Simulation summary

DFT (r2SCAN) run on SrZrP2 [#166] finished: atomic volume = 23.1 Å³ per atom
hybrid DFT (HSE06) run on Ba2ZnGa [#44] finished: atomic volume = 32.5 Å³ per atom
DFT (r2SCAN) run on L12 triuranium silicide finished: atomic volume = 19.1 Å³ per atom [lab value: volume 20.52 Å³/atom (diffraction)]
optB86b-vdW run on 1T-manganese diselenide, +1.5% biaxial strain in the (0001) plane finished: atomic volume = 20.1 Å³ per atom [lab value: unstrained MnSe2 (Pa-3): volume 22.02 Å³/atom (diffraction)]
DFT (r2SCAN) run on NaLi3Ag2BiSb [#115] finished: atomic volume = 19.8 Å³ per atom
DFT (r2SCAN) run on BeGaAlSe4 [#82] finished: atomic volume = 22.4 Å³ per atom
r²SCAN+rVV10 run on C13H15NO4S [#4] finished: atomic volume = 9.3 Å³ per atom
DFT (r2SCAN) run on Na3Ca2TaS6 [#12] finished: atomic volume = 21.6 Å³ per atom
DFT (r2SCAN) run on Y2In3 [#64] finished: atomic volume = 26.9 Å³ per atom
r²SCAN+rVV10 run on C22H18 [#2] finished: atomic volume = 8.9 Å³ per atom [lab value: volume 9.33 Å³/atom (150 K, diffraction)]
DFT (r2SCAN) run on LaTaN3 [#1] finished: atomic volume = 13.6 Å³ per atom
r²SCAN+rVV10 run on Cs2ZnTiSe4 [#70] finished: atomic volume = 33.3 Å³ per atom